Crystal & Space group & Case & Theory & Remark & Atomic volume [Å3/atom] & experimental value \\
\hline
InAl₂P₂As & I4̄m2 & - & PET-OMAD-S (machine-learned potential) & - & 22.8 & - \\
BaSe₃ & P4̄2₁m & - & r2SCAN+rVV10 & - & 28.2 & volume 28.15 Å³/atom (diffraction) \\
α-Ti & P6₃/mmc & - & r2SCAN & - & 17.3 & volume 17.66 Å³/atom (diffraction) \\
PdGeF8 & Imm2 & - & HSE06 & - & 12.2 & - \\
BaCaNH & P6₃mc & - & r2SCAN+rVV10 & - & 18.9 & - \\
CsPbBrF₂ & P4mm & - & r2SCAN & - & 29.8 & - \\
RaZnOS & Cmcm & - & r2SCAN & - & 20.7 & - \\
2H-SiC & P6₃mc & - & MACE-MPA-0 (machine-learned potential) & - & 10.6 & volume 10.34 Å³/atom (diffraction) \\
MgBAsO₄ & Pnma & - & HSE06 & - & 12.5 & - \\
LaY2In & P4/mmm & - & r2SCAN & - & 30.5 & - \\
ordered LiBr₁.₅Cl₀.₅O₂ & P1̄ & - & r2SCAN+rVV10 & - & 17.8 & - \\
cubic Na₃SbSe₄ & - & +1.5% (001) biaxial strain & PET-OMat-S (machine-learned potential) & - & 27.5 & unstrained Na3SbSe4 (I-43m): volume 26.38 Å³/atom (diffraction) \\
PbSn3O8 & Cmmm & - & r2SCAN+rVV10 & - & 12.5 & - \\
TiAl & P3̄m1 & - & EAM (force field) & doubtful: it relaxed to a cell whose proportions differ from the given one's by over 8% & 17.7 & - \\
ThGe₂As₄ & Cccm & - & r2SCAN & - & 24.7 & - \\
ordered Mg₀.₅Zn₀.₅O & P3m1 & - & r2SCAN & - & 11.8 & - \\